| Formula | Space group | System | observed | Functional | Remark | Calculated energy gap [eV] |
|---|---|---|---|---|---|---|
| rhombohedral Mo1 S3 Se3 Sn2 | R3 | - | - | r²SCAN | - | 0.00 |
| rhombohedral Na1 Sb1 Te2 | R-3m | - | Na1 Sb1 Te2 (alloy, Fm-3m): band gap = 0.47 eV | G0W0 with spin-orbit coupling | - | 1.10 |
| C3H6AgClN4 | Pnma | - | - | HSE06 | - | 3.66 |
| Sr5RhCl5 | C2/m | - | - | HSE06 | - | 0.40 |
| monoclinic Ca1 O8 P2 Ru1 | C2/m | - | - | HSE06 | - | 2.45 |
| tetragonal Ba1 Be2 N2 | I4/mcm | - | - | GW (G0W0 from r²SCAN) | - | 2.71 |
| orthorhombic Pd2 Rh1 Sc2 Sn3 Y1 | Amm2 | - | - | HSE06 | - | 0.00 |
| rhombohedral Ce1 F1 N1 | R-3m | - | - | r²SCAN | - | 1.14 |
| monoclinic RbMnF$_4$·H$_2$O | C2/c | - | - | HSE06 | - | 3.80 |
| monoclinic Na2 Sm1 Te4 Y1 | P2/m | - | - | HSE06 | 4f levels left out | 1.76 |
| tetragonal As2 Co1 La1 Ni1 | I-4m2 | [001] axis strained uniaxially by -1% | - | HSE06 | - | 0.00 |
| cubic Br6 Cs2 Ru1 | Fm-3m | - | - | r²SCAN+rVV10 | - | 0.31 |
| monoclinic Cs1 Li1 O3 Pu1 | P2$_1$/m | - | - | HSE06 | - | 2.69 |
| LiBiSe2 | P41212 | - | - | HSEsol | - | 0.84 |
| orthorhombic Ca1 Cd1 S4 Si1 | Ama2 | - | - | TASK | - | 3.59 |
| monoclinic Ag2 Se1 Te2 | C2/m | - | - | HSE03 | - | 0.00 |
| VNb3 | P4/mmm | - | - | HSE12 | - | 0.00 |
| tetragonal Au2 Cl3 Na1 | I4/mmm | keeping the NaAg$_2$Cl$_3$ lattice | - | HSE06 | doubtful | 0.74 |
| Mn2FeSn3 | Cmmm | - | - | HSE12s | - | 0.00 |
| tetragonal C1 Co1 Pt1 Sc2 | P4/mmm | - | - | r²SCAN | - | 0.00 |
| Ruddlesden-Popper Ba2SnO4 | I4/mmm | - | - | GW (G0W0 from r²SCAN) | - | 4.80 |
| β-gallium(III) oxide | - | - | band gap = 4.8 eV (β, 298 K) | HSE06 | - | 4.18 |
| tetragonal Ag4 Se3 | I4$_1$/amd | - | - | N12 | - | 0.00 |
| Na2Zn(PO4)(OH) | P21/c | - | - | r²SCAN | - | 4.36 |
| monoclinic Ce1 Cs1 Ge1 Se4 | P2$_1$ | - | - | HSE06 | - | 2.52 |
| orthorhombic Ag1 F2 Tl1 | Amm2 | - | - | HSE06 | - | 2.21 |
| tetragonal Ir5 Mo1 Si4 | P4/mmm | - | - | r²SCAN | - | 0.00 |
| tetragonal Cl1 H1 Rb2 | P4/mmm | - | - | GW (G0W0 from r²SCAN) | - | 5.87 |
| rhombohedral Al3 S2 | R-3m | - | - | HSE06 | - | 0.00 |
| orthorhombic tetrafluoroammonium tetrafluoroborate | Pbcm | - | - | HSE06 | - | 7.08 |
| half-Heusler MgCuSb | F-43m | - | - | HSE06 | - | 0.00 |
| hexagonal Nb1 Pd6 Ta1 | P-6m2 | biaxial ε$_∥$ = +2%, (11-20) plane | - | HSE06 | - | 0.00 |